Calculated properties

At the HSE level, Li2CaSiO4 in I-42m shows a calculated smallest direct gap of 7.71 eV. According to r²SCAN, titanium (Ti) in Fm-3m (+0.8% (111) biaxial strain) has a mean atomic volume of 18 Å³/atom. Experimentally, unstrained Ti (P63/mmc) has a volume of 17.64 Å³/atom (diffraction). According to revTPSS, Mg2Sr Laves phase has a calculated band gap Eg of 0.0 eV. At the HSE level, Ni3P4S2 in P2_1/c shows a calculated smallest direct gap of 2.21 eV.